Task: estimate the HSE result for Li2PbRuF8 (space group C2/m).
Answer: theoretical Eg (direct) 2.64 eV

Q: What does HSE give for Tl2SiSeS2 (space group P-1)?
A: The theoretical Eg (direct) is 2.61 eV, the theoretical Eg (with SOC) is 2.26 eV and the theoretical smallest same-k valence-to-conduction gap with SOC is 2.40 eV.

Q: What does HSE give for Cs2ReI2Br4 (space group I4/mmm)?
A: The theoretical Eg (direct) is 2.67 eV.

Q: What does r2SCAN+rVV10 give for Bi2FeTe5 (space group P1)?
A: The theoretical Eg (direct) is 0.39 eV.

Q: What does HSE give for La3EuZr4O14 (space group R-3m)?
A: The theoretical Eg (direct) is 3.06 eV.

Q: What does HSE give for HoZnAsO (space group P4/nmm) (remark: 4f levels left out)?
A: The theoretical Eg (direct) is 1.76 eV.

Q: What does r²SCAN give for Zn2TiON2 (space group Cmc21)?
A: The theoretical Eg (direct) is 2.33 eV.

Q: What does HSE give for ordered AlAs0.75P0.25 (space group I-42m)?
A: The theoretical Eg (direct) is 2.11 eV.

Q: What does HSE give for ScB3O6 (space group C2)?
A: The theoretical Eg (direct) is 6.56 eV.

Q: What does HSE give for Mg2ZnAs2 (space group P2_1/m)?
A: The theoretical Eg (direct) is 1.37 eV.

Q: What does HSE give for Cs6Ni5F16 (space group Cmce)?
A: The theoretical Eg (direct) is 6.21 eV.

Task: estimate the r2SCAN+U result for β-VO(SO4) (space group Pnma).
Answer: theoretical Eg (direct) 1.85 eV

Task: estimate the HSE result for Na3NdTm2Te6 (space group C2/m) (remark: 4f levels left out).
Answer: theoretical Eg (direct) 2.43 eV, theoretical Eg (with SOC) 1.48 eV and theoretical smallest same-k valence-to-conduction gap with SOC 2.30 eV

Q: What does HSE give for Na6MgO4 (space group P6_3mc)?
A: The theoretical Eg (direct) is 3.75 eV.

Experiment gives AlN (F-43m) a smallest direct gap of 5.93 eV (film, spectroscopic ellipsometry).
Q: What does HSE give for AlN (space group P4332)?
A: The theoretical Eg (direct) is 1.58 eV.

Q: What does PBE0 give for Ba2Sn3O8 (space group C2/m)?
A: The theoretical Eg (direct) is 5.17 eV, the theoretical Eg (with SOC) is 4.64 eV, the crystal density is 6.01 g/cm^3 and the energy relative to competing phases is 19 meV/atom.